Computed values

Crystal & Symmetry & Theory & Remark & Result & lab value \\
\hline
Ca$_4$N$_2$S & Cmcm, orthorhombic & HSE06 & - & theoretical lowest direct bandgap 2.04 eV; theoretical band-gap energy (incl. SOC) 1.90 eV & - \\
Li$_3$Ni$_4$Al$_2$ & P-3m1, trigonal & r2SCAN & - & heat of formation -0.27 eV per atom & - \\
Y$_2$Pd$_3$PtSi$_4$ & P-4m2, tetragonal & r2SCAN & - & total DOS at the Fermi energy calculated with SOC 0.42 per eV per atom & - \\
MgNi$_2$Sn & P6$_3$/mmc, hexagonal & r2SCAN & - & total DOS at the Fermi energy calculated with SOC 0.58 per eV per atom & - \\
Ta$_2$NbMo$_8$ & C2/m, monoclinic & r2SCAN & - & elastic constant C$_{46}$ 0.3 GPa & - \\
MnZr$_3$N$_5$ & P2$_1$/m, monoclinic & r2SCAN & - & atomic volume 11.7 Å3/atom & - \\
Cs$_2$ThTe$_3$ & C2/m, monoclinic & r2SCAN+rVV10 shifted to the HSE06 gap & - & refractive index n for 589 nm light polarised normal to (001) 2.52; refractive index n$_b$ at 589 nm 2.64; RI at 589 nm (along a) 2.65 & - \\
Na$_2$Co(PO$_4$)F & Pbcn, orthorhombic & r2SCAN+U & - & atomic volume 11.6 Å3/atom & volume 11.75 Å³/atom (298 K, diffraction) \\
I4/mcm BaTe2(100) on Fm-3m SrO(100) & - & r2SCAN+rVV10 & - & interface separation energy 0.40 J/m²; d$_{min}$ (film–substrate) 2.26 Å; interface dipole (ID) 1.58 eV & - \\
Sc2Ge2O7 & Fd-3m & r2SCAN & - & heat of formation -2.77 eV per atom & - \\
Ti$_2$MoWS$_2$Te$_6$ & Cm, monoclinic & SCAN+rVV10 & doubtful: it includes the strain energy of another functional's geometry & heat of formation -0.60 eV per atom & - \\
LaSe$_2$F & Pm, monoclinic & r2SCAN+rVV10 & - & electron effective mass along a direction 18° from [10−1] 0.25 m₀; m$_e$*[010] 0.54 m₀; electron effective mass along a direction 10° from [101] 0.60 m₀ & - \\